1. trigonal copper scandium chromium oxide Cu2ScCrO4 [P-3m1, trigonal]: r²SCAN+U O 2p PDOS per atom integrated over occupied states 5.1, VBM-referenced center of mass of the occupied O 2p partial DOS -4.54 eV
2. orthorhombic potassium platinum sulfide K2PtS2 [Cmc21, orthorhombic]: r²SCAN+D3(BJ)-ATM+SOC average volume per atom 24 Å³/atom; vs observed: K2PtS2 (Immm): volume 23.82 Å³/atom (diffraction)
3. orthorhombic intermetallic SrMgGaAl2 [Imm2, orthorhombic]: r²SCAN mean atoms-in-molecules (AIM) charge on Sr 1.34 e, mean atoms-in-molecules (AIM) charge on Mg 1.45 e, mean atoms-in-molecules (AIM) charge on Ga -2.04 e, mean atoms-in-molecules (AIM) charge on Al -0.37 e
4. orthorhombic MgTe2O5 [Pbcn, orthorhombic], electron carriers: HSE06 + spin-orbit coupling Seebeck coefficient S at T = 600 K and doping concentration 1e+18 cm⁻³ -639 μV/K, Seebeck coefficient S at T = 600 K and doping concentration 1e+19 cm⁻³ -442 μV/K, Seebeck coefficient S at T = 600 K and doping concentration 1e+20 cm⁻³ -252 μV/K, Seebeck coefficient S at T = 600 K and doping concentration 1e+21 cm⁻³ -94 μV/K
5. cubic RhSi(110)/tetragonal InGaAs2(112) [zincblende (110)] junction: r²SCAN+rVV10 (remark: this method failed a lab check: work of separation) ideal work of separation (W_sep) 1.31 J m-2
6. triclinic C17H14O [P-1, triclinic]: r²SCAN+rVV10 energy offset between the first and second valence bands 0.22 eV
7. Sr2RhZrO6 [Fm-3m]: r²SCAN CIELAB lightness L* 46, color coordinate a* -2, b* value -1, C* (CIELAB color) 2
8. MgHg4Se4Te [I-4m2], +3.6% biaxial strain in the (001) plane: HISS+SOC computed Eg 0.4 eV